We ran HSE06 hybrid DFT on CaCuFeGe2 in I-4m2 (+2.4% biaxial strain in the (001) plane) (remark: not the ground state) and found that its total magnetic moment per atom is 0.58 μB per atom.

We ran r2SCAN meta-GGA on tetragonal lanthanum nickel rhodium antimonide (LaNiRhSb₂) in P4/nmm and found that its total magnetic moment per atom is 0.00 μB per atom.

When tetragonal Fe-Pt-Ni compound FePt₂Ni in P4/mmm (ε_[100] = +1%, uniaxial) is calculated with r2SCAN meta-GGA, the total magnetic moment per atom is 1.28 μB per atom.

When orthorhombic germanium disulfide in F222 is calculated with HSE06 hybrid DFT, the total magnetic moment per atom is 0.00 μB per atom.

We ran r²SCANh on monoclinic cesium silver selenide (CsAg₃Se₂) in C2/m and found that its total magnetic moment per atom is 0.00 μB per atom.

When Cu5O2(AsO4)2 in P-1 is calculated with r2SCAN meta-GGA, the total magnetic moment per atom is 0.00 μB per atom.

When hexagonal yttrium iron aluminum silicide (Y₃FeAl₃Si₂) in P6̄2m is calculated with r2SCAN meta-GGA, the total magnetic moment per atom is 0.00 μB per atom.

We ran r²SCAN+rVV10 on BiIn3Te4 in I4/mmm and found that its total magnetic moment per atom is 0.00 μB per atom.

We ran r2SCAN meta-GGA on orthorhombic Ta-Mn-Ni-Rh compound TaMnNi₅Rh in Pmmm (ε_[010] = -0.8%, uniaxial) and found that its total magnetic moment per atom is 0.67 μB per atom.

We ran HSE06 hybrid DFT on rhombohedral Tm₄N₃S in R3̄m (remark: 4f moments left out) and found that its total magnetic moment per atom is 0.00 μB per atom.

When Y2FeIn in P4/mmm is calculated with r2SCAN meta-GGA, the total magnetic moment per atom is 0.48 μB per atom.

When tetragonal copper gallium iron telluride (Cu₂GaFeTe₄) in I4̄ is calculated with WC, the total magnetic moment per atom is 0.46 μB per atom.

We ran PBEsol+SOC on Hf2VW in Fm-3m and found that its total magnetic moment per atom is 0.68 μB per atom.

When Bi2NiO6 in Pbcn is calculated with r2SCAN meta-GGA, the total magnetic moment per atom is 0.00 μB per atom.

We ran HSE06 hybrid DFT on Be2TeSe in I-42d and found that its total magnetic moment per atom is 0.00 μB per atom.

When Sr2Zn2SiN4 in Ccce is calculated with r2SCAN meta-GGA, the total magnetic moment per atom is 0.00 μB per atom.

When trigonal Co₆CAs₂ in P3̄1m (at 10 GPa) is calculated with HSE06 hybrid DFT, the total magnetic moment per atom is 1.23 μB per atom.

We ran r2SCAN meta-GGA on Ti3Nb2Al3 in Immm and found that its total magnetic moment per atom is 0.00 μB per atom.

When tetragonal rubidium copper titanium selenide (Rb₂Cu₂TiSe₄) in P4₂/mcm is calculated with r²SCAN+rVV10, the total magnetic moment per atom is 0.00 μB per atom.

When hexagonal CeNiSiH₂ in P6₃/mmc is calculated with r2SCAN meta-GGA, the total magnetic moment per atom is 0.00 μB per atom.

When monoclinic bismuth iron scandium oxide (Bi₂FeScO₆) in P2₁ is calculated with r2SCAN meta-GGA, the total magnetic moment per atom is 0.00 μB per atom.

When GdAgGe in P-62m is calculated with vdW-DF3-opt2, the total magnetic moment per atom is 2.34 μB per atom.

When tetragonal yttrium cobalt oxide (Y₂Co₂O₅) in P4₂/m is calculated with LDA+U, the total magnetic moment per atom is 0.45 μB per atom.

When rhombohedral Pd-Ag compound Pd₄Ag₃ in R3̄m is calculated with r2SCAN meta-GGA, the total magnetic moment per atom is 0.00 μB per atom.

We ran HISS on Hf5Fe4Al in P4/mmm and found that its total magnetic moment per atom is 0.13 μB per atom.

When monoclinic rubidium manganese bromide (RbMnBr₄) in C2/c is calculated with r²SCAN+U+rVV10, the total magnetic moment per atom is 0.67 μB per atom.

Experiment gives MnSe2 (P-3m1) a saturation moment per atom of 1.3 μB (monolayer, film, approximate, MBE-grown on GaSe-seeded GaAs). When rhombohedral manganese diselenide in R3̄m is calculated with r²SCAN+rVV10, the total magnetic moment per atom is 1.00 μB per atom.

We ran HSE06 hybrid DFT on tetragonal cobalt disilicide in P4/mmm and found that its total magnetic moment per atom is 0.26 μB per atom.

In the lab, Sr2La2NiW2O12 (R-3) at ambient pressure shows a saturation moment per atom of 0.1016 μB (powder, 2 K, SQUID saturation magnetization). When Sr2La2NiW2O12 in R-3m (at 10 GPa) is calculated with HSE06 hybrid DFT, the total magnetic moment per atom is 0.11 μB per atom.

When monoclinic zirconium nickel germanide (Zr₃NiGe₃) in C2/m is calculated with r2SCAN meta-GGA, the total magnetic moment per atom is 0.00 μB per atom.

When orthorhombic Cr-Au compound CrAu₅ in Cmmm ((001)-plane biaxial strain: -2.25%) is calculated with GGA-PBEsol, the total magnetic moment per atom is 0.00 μB per atom.

When rhombohedral YNHCl in R3̄m is calculated with r²SCAN+D4, the total magnetic moment per atom is 0.00 μB per atom.